| crystal | symmetry | theory | remark | result | experiment |
|---|---|---|---|---|---|
| orthorhombic YPtSn4 | Cmcm, No. 63 | r2SCAN | - | field gradient Vzz (Y) 3.20 ×10²¹ V/m²; field gradient's asymmetry (Y) 0.50 | - |
| orthorhombic Cd2BeO3 | Cmc21, No. 36 | r²SCAN with spin–orbit coupling | The undoped crystal's own electrons and holes change the coefficient by 10 μV/K or more up to 10¹⁸ per cm³ at 900 K, and the second set's often at heavier doping and lower temperature too. Those values hang on the gap, and on giving electrons and holes the same relaxation time. r2SCAN usually makes a gap too narrow. HSE06 gives these bands a gap of 2.15 eV | undoped conductivity over relaxation time (900 K) 0.0078 ×10¹⁸ per Ω m s | - |
| PbSn | P-6m2 | HSE06 | - | theoretical band gap 0.00 eV | - |
| monoclinic C6H9BBr3P | P21/c, No. 14 | r²SCAN+rVV10 | - | mean Bader basin volume (C) 14.0 Å³; mean Bader basin volume (H) 6.5 Å³; mean Bader basin volume (B) 4.6 Å³; mean Bader basin volume (P) 9.1 Å³; mean Bader basin volume (Br) 38.2 Å³ | - |
| cubic Ru2Si | Fm-3m, No. 225 | r2SCAN | - | lowest optical phonon at the zone centre (negative if imaginary) 193.3 cm⁻¹ | - |
| CsCl-type KI | - | HSE06 | - | theoretical band gap 4.41 eV | KI (Fm-3m): optical gap = 5.8 eV (lowest absorption peak) |
| triclinic Na2C6O4Br2·4H2O | P-1, No. 2 | r²SCAN with spin–orbit coupling | - | undoped Seebeck coefficient (best conducting, 900 K) 940 μV/K; undoped Seebeck coefficient (second, 900 K) 535 μV/K; undoped Seebeck coefficient (third, 900 K) -830 μV/K | - |
| rhombohedral Y2PdTe | R-3m, No. 166 | r²SCAN+rVV10 | - | field gradient Vzz (Te) 5.38 ×10²¹ V/m²; field gradient's asymmetry (Te) 0.00 | - |